Compound  Symmetry  System  experiment  Theory  Remark  Result
KBa₆SrBi₃Te₃  R3  -  -  hybrid DFT (HSE06)  -  calculated least direct gap 1.65 eV; calculated band gap with spin-orbit coupling 1.19 eV
CaGeS₂  P2₁/m  -  -  r²SCAN+rVV10  -  calculated least direct gap 1.20 eV
LiMn2O4  P4332  -  LiMn2O4 (Fd-3m): band gap 1.2 eV  r²SCAN+U  -  calculated least direct gap 1.68 eV
K₃USn₂Se₆  C2/m  -  -  hybrid DFT (HSE06)  -  calculated least direct gap 1.32 eV
TlAgTcBr₆  P312  -  -  hybrid DFT (HSE06)  -  calculated least direct gap 1.84 eV
Rb₂U₂HfTe₆  C2/m  -  -  hybrid DFT (HSE06)  -  calculated least direct gap 0.82 eV
silver plumbite (Ag₂PbO₂)  C2/c  -  -  DFT (r2SCAN)  -  calculated least direct gap 1.92 eV; calculated band gap with spin-orbit coupling 1.51 eV
MgSbF₆  R-3  -  -  hybrid DFT (HSE06)  -  calculated least direct gap 1.70 eV; calculated band gap with spin-orbit coupling 1.29 eV
orthorhombic disilver chromate  -  -  -  hybrid DFT (HSE06)  -  calculated least direct gap 2.49 eV
Ca₆As₂PI₃  C2/m  -  -  r²SCAN+rVV10  -  calculated least direct gap 2.12 eV; calculated band gap with spin-orbit coupling 1.75 eV
Cs₂RbInCl₄  P2/m  -  -  hybrid DFT (HSE06)  -  calculated least direct gap 4.31 eV; calculated band gap with spin-orbit coupling 4.07 eV
AcCuAsH  P3m1  -  -  hybrid DFT (HSE06)  -  calculated least direct gap 1.59 eV; calculated band gap with spin-orbit coupling 0.78 eV; calculated least direct gap with spin-orbit coupling 1.56 eV
LiMnBr₄  P2/m  -  -  hybrid DFT (HSE06)  -  calculated least direct gap 0.53 eV
Rb2AgAsS4  Fddd  -  -  hybrid DFT (HSE06)  -  calculated least direct gap 2.97 eV; calculated band gap with spin-orbit coupling 2.71 eV
RbNdO2  R-3m  -  -  GW (G0W0 from r²SCAN)  4f levels left out  calculated least direct gap 5.67 eV; quasiparticle weight at valence top 0.76; quasiparticle weight at conduction bottom 0.85
C₈H₁₈Br₄Si₂  P-1  -  -  hybrid DFT (HSE06)  -  calculated least direct gap 5.00 eV; calculated band gap with spin-orbit coupling 4.96 eV
CaPbBi₂O₈  P2  -  -  hybrid DFT (HSE06)  -  calculated least direct gap 1.26 eV
K₃CaZn₂F₉  P-3m1  -  -  hybrid DFT (HSE06)  -  calculated least direct gap 7.22 eV; calculated band gap with spin-orbit coupling 7.22 eV
BaGa(BO₃)F₂  P6₃/m  -  -  hybrid DFT (HSE06)  -  calculated least direct gap 7.59 eV
Ag2CdSnSeS3  P1  -  -  HSE06+D3  -  calculated least direct gap 1.41 eV; density 5.28 g/cm³; energy above competing phases 21 meV/atom
SnGeSe₂  P2₁/m  -  -  hybrid DFT (HSE06)  -  calculated least direct gap 0.21 eV; calculated band gap with spin-orbit coupling 0.17 eV; calculated least direct gap with spin-orbit coupling 0.18 eV
Be₂GeSiN₄  Pc  -  -  DFT (r2SCAN)  -  calculated least direct gap 5.21 eV
C11H12Cl3N2O2PS  P-1  -  -  hybrid DFT (HSE06)  -  calculated least direct gap 4.29 eV; calculated band gap with spin-orbit coupling 4.26 eV
CsPaO₃  Pm-3m  -  -  hybrid DFT (HSE06)  -  calculated least direct gap 4.93 eV
K₄Cu₂Te₂S  C2/c  -  -  hybrid DFT (HSE06)  -  calculated least direct gap 3.08 eV
C2H14Mn2N2O10P2  P1  -  -  hybrid DFT (HSE06)  -  calculated least direct gap 5.21 eV
Fr₂NaEuF₆  Fm-3m  -  -  hybrid DFT (HSE06)  -  calculated least direct gap 5.19 eV
CsYGeCl6  P312  -  -  hybrid DFT (HSE06)  -  calculated least direct gap 5.02 eV; calculated band gap with spin-orbit coupling 4.93 eV
C₆H₁₄Mn₂N₂O₁₀P₂  P2₁/c  -  -  hybrid DFT (HSE06)  -  calculated least direct gap 3.83 eV
Cs2TeAt6  Fm-3m  -  -  r²SCAN+rVV10  -  calculated least direct gap 1.16 eV; calculated band gap with spin-orbit coupling 0.27 eV; calculated least direct gap with spin-orbit coupling 0.62 eV
K2Zn4Mn2Si4O15  Imm2  -  -  hybrid DFT (HSE06)  -  calculated least direct gap 3.25 eV
olivine Tm₂ZnS₄  -  geometry: r2SCAN  band gap 3.6 eV (olivine type)  an optimally tuned hybrid  4f levels left out  calculated least direct gap 4.03 eV